First-principles data

[r2SCAN+SOC] MgY₂ [I4/mmm], ε_biax = +2.25% in the (100) plane: density of states within about 0.2 eV of the Fermi energy = 1.358 states/eV per atom, mean Fermi velocity ⟨v_F⟩ = 2.197 10⁵ m/s, total energy per atom referenced to zero strain = 6.072 meV/atom, average in-plane normal stress (+ tensile, − compressive) = 1.376 GPa
[HSE06] manganese metavanadate (MnV₂O₆) [C2/m]: calculated energy band gap = 2.57 eV; vs experimental value: band gap 1.31 eV (powder, diffuse reflectance)